- N9OSi5Y3 (Pbcm): r2SCAN meta-GGA (remark: without LO-TO splitting) top zone-centre optical mode 1196 cm^-1
- MoV3 (Cmcm), (010)-oriented surface, 4.2 Å thick film: EV93 density of electronic states g(E) within roughly 0.2 eV on either side of the Fermi level 1.646 states/eV per atom
- AtCaHO (C2/m): r²SCAN shifted to the HSE06 gap long-wavelength refractive index 1.97, ion-clamped dielectric constant 3.89, real part of the complex refractive index at 589 nm 2.04, Δn (long-wavelength limit) 0.040, Δn at 589 nm 0.045, V_d 20
- IGZO (R3m), under uniaxial strain of +2% in the [0001] direction: DFT (PBEsol) theoretical electronic band gap 1.1 eV; vs measured: unstrained InGaZnO4 (R-3m): band gap = 3.5 eV (single crystal)
- Ca2NiSr (Cmcm): r²SCAN+rVV10 interband imaginary permittivity ε″ at 0.5 eV 68, interband imaginary permittivity ε″ at 0.75 eV 49, interband imaginary permittivity ε″ at 1 eV 30, interband imaginary permittivity ε″ at 1.25 eV 19, interband imaginary permittivity ε″ at 1.5 eV 17, interband imaginary permittivity ε″ at 2 eV 12
- CrTe6V2 (C2/m): r²SCAN+rVV10 absolute value of the nuclear quadrupole coupling constant of vanadium 3.76 MHz, frequency of the uppermost V NQR line 0.723 MHz
- NbO4Rh (P-421m): r2SCAN meta-GGA E_hull (compound itself excluded from the hull) -25 meV/atom
- amorphous Al2O3, Ge on Al's site, mean over sites: r2SCAN meta-GGA (remark: the same calculation in HSE06 failed its lab check; a learned potential made the glass) (0/1+) CTL above the VBM 2.91 eV, (1-/0) CTL above the VBM 2.20 eV, (1-/1+) CTL above the VBM 2.55 eV
- AgLa3Se7Si (P63), La-site vacancy (V(La)): r²SCAN with HSE06 band edges (remark: further charges may be stable) (2-/1+) CTL above the VBM 0.65 eV, (2-/1+) CTL below the CBM 1.71 eV, (3-/2-) CTL above the VBM 0.93 eV, (3-/2-) CTL below the CBM 1.43 eV
- InLaZn3 (Cmme): r2SCAN meta-GGA unscreened Drude plasma energy 4.71 eV, minimum unscreened ħω_p over polarizations 4.63 eV, position of the lowest plasmon resonance 12.25 eV, −ε_1/ε_2 at 633 nm 0.11, α_s (opaque sample) 40 %, visible light transmission (VLT) through a 10 nm film 24 %
- CaTlSCl, sheet, two layers, parallel, Tl over Cl: HSE06 hybrid DFT theoretical electronic band gap 1.5 eV
- AuRh2Y (P4/mmm): r2SCAN meta-GGA Y 4d partial density of states at the Fermi level per eV per Y atom 0.38, Rh 4d partial density of states at the Fermi level per eV per Rh atom 0.99, Au 5d partial density of states at the Fermi level per eV per Au atom 0.15
- Al4Cu2IrPt (Cmm2): PET-OMat-S (machine-learned potential) lowest optical phonon frequency at Γ (imaginary shown as negative) 34.61 cm^-1
- Li4PuS8Sc3 (R-3m): r2SCAN meta-GGA heat of formation -2.0 eV per atom
- full-Heusler GeMnNi2: r2SCAN meta-GGA real part ε_1 of the complex permittivity for 633 nm light 6.1, optical dielectric constant (imaginary part, 633 nm) 13
- AlC3Nb4 MAX phase: r2SCAN meta-GGA average Bader charge of Nb 1.44 e, average Bader charge of Al -0.27 e, average Bader charge of C -1.83 e
- Al6CaMn4Si2 (Immm), double counting: fixed, bands: pbesol, kelvin: 600: PBEsol+DMFT at 600 K with a fixed double counting relative DMFT spectral weight of the magnetic ions at the poorer gap edge (taken as 0 for no gap or a gap set by a wide band) 0.00 %
- Nb2Co2GaSb (I-42d): GW (G0W0@r²SCAN) VBM quasiparticle weight Z 0.74, Z_CBM 0.75
- CeOF (P4/nmm): r²SCAN+U cell volume per atom 16 A^3/atom
- Al6Cu3Fe (P-3m1): r2SCAN meta-GGA cell volume per atom 14 A^3/atom
- Mn2Sb3O6Cl (P2/c): r²SCAN+U+rVV10 shifted to the HSE06 gap long-wavelength refractive index 2.07, ion-clamped dielectric constant 4.29, real part of the complex refractive index at 589 nm 2.14, Δn (long-wavelength limit) 0.040, Δn at 589 nm 0.046, V_d 20
- TeO2 (Fdd2), F on O's site: r²SCAN with HSE06 band edges (remark: further charges may be stable) (1-/1+) CTL above the VBM 2.81 eV, (1-/1+) CTL below the CBM 1.59 eV
- rutile tin dioxide: B3LYP (remark: of the electrons alone, at long wavelengths) refractive index 2.00, birefringence Δn 0.0986; vs measured: refractive index = 1.997 (at 589 nm), size of the birefringence = 0.1 (cassiterite, single crystal, at 589 nm, natural mineral)
- GaMnNiTi (F-43m): r2SCAN meta-GGA number of 4s electrons per gallium atom in filled states 1.2, centre of gravity of the occupied Ga 4s states with respect to the Fermi energy -7.72 eV, number of 4p electrons per gallium atom in filled states 2.9, centre of gravity of the occupied Ga 4p states with respect to the Fermi energy -3.53 eV
- distrontium cuprate (Immm): HSE06 hybrid DFT theoretical direct band gap 3.45 eV; vs measured: band gap = 1.5 eV (single-chain cuprate)
- amorphous Al0.51Si0.29Ca0.2O1.54: r²SCAN+rVV10 (remark: a learned potential made the glass; this method failed its lab check; its conductivities tend to be low) κ_AF at 100 K 0.474 W/(m K), κ_AF at 150 K 0.683 W/(m K), κ_AF at 200 K 0.828 W/(m K), κ_AF at 250 K 0.932 W/(m K), κ_AF at 400 K 1.11 W/(m K), κ_AF at 500 K 1.16 W/(m K)
- Nb2V4Sn3C3 (C2/c): r2SCAN meta-GGA V spin moment magnitude (with SOC) 0.74 Bohr magnetons
- Rb2MgCdAs2 (P-4m2): DFT (PBEsol) theoretical electronic band gap 0.4 eV
- BaO6Te2 (Cmcm), p-type conduction: r²SCAN + SOC Seebeck coefficient at 600 K and a carrier concentration of 1e+18 cm⁻³ 762 μV K⁻¹, Seebeck coefficient at 600 K and a carrier concentration of 1e+19 cm⁻³ 564 μV K⁻¹, Seebeck coefficient at 600 K and a carrier concentration of 1e+20 cm⁻³ 367 μV K⁻¹, Seebeck coefficient at 600 K and a carrier concentration of 1e+21 cm⁻³ 177 μV K⁻¹
- HfO2 (Pca21), Y on Hf's site next to Y on Hf's site: HSE06 hybrid DFT pair binding energy ((Y(Hf)–Y(Hf))^{×} formed from Y(Hf)^{×} + Y(Hf)^{×}, positive = bound) 0.30 eV, pair binding energy ((Y(Hf)–Y(Hf))′′ formed from Y(Hf)′ + Y(Hf)′, positive = bound) -0.14 eV
- AsCdLaO (P4/nmm): r2SCAN meta-GGA V_zz at the La nucleus 13.0 ×10²¹ V/m², EFG asymmetry (La) 0.00, absolute value of the nuclear quadrupole coupling constant of lanthanum 64.9 MHz, frequency of the uppermost La NQR line 13.9 MHz, V_zz at the Cd nucleus -2.26 ×10²¹ V/m², EFG asymmetry (Cd) 0.00
- WNi4Pd (F-43m): r2SCAN meta-GGA Bader volume averaged over W sites 14.3 Å^3, Bader volume averaged over Ni sites 10.3 Å^3, Bader volume averaged over Pd sites 15.0 Å^3